First-principles data

tetragonal GdBiV₂O₈ (I4̄m2, no. 119) was studied in HSE, where its theoretical band gap E_g equals 4.12 eV. Experimentally, GdBiV2O8 (alloy, I41/amd) has a band gap of 2.6 eV (diffuse reflectance). Within HSE, rhombohedral ordered Sr₃.₅Ca₀.₅RhO₆ (R32, no. 155) is found to have a theoretical band gap E_g of 1.48 eV. Within HISS, TiWS2Se2 (P-3m1) is found to have a theoretical band gap E_g of 0.00 eV. trigonal RbFeTc₂O₈ (P3̄m1, no. 164) was studied in HSE, where its theoretical band gap E_g equals 0.00 eV. Within HSE06+D3(BJ), trigonal ZrTiVS₆ (P3m1, no. 156) is found to have a theoretical band gap E_g of 0.00 eV. orthorhombic Ta₆V₂Pd (Immm, no. 71) was studied in HSE, where its theoretical band gap E_g equals 0.00 eV. rhombohedral AgNiSe₂ (R3̄m, no. 166) was studied in r²SCAN, where its theoretical band gap E_g equals 0.00 eV. tetragonal BaCu₂O₂ (I4₁/amd, no. 141) (under biaxial strain of -1.5% in the (110) plane) was studied in HSE, where its theoretical band gap E_g equals 2.53 eV.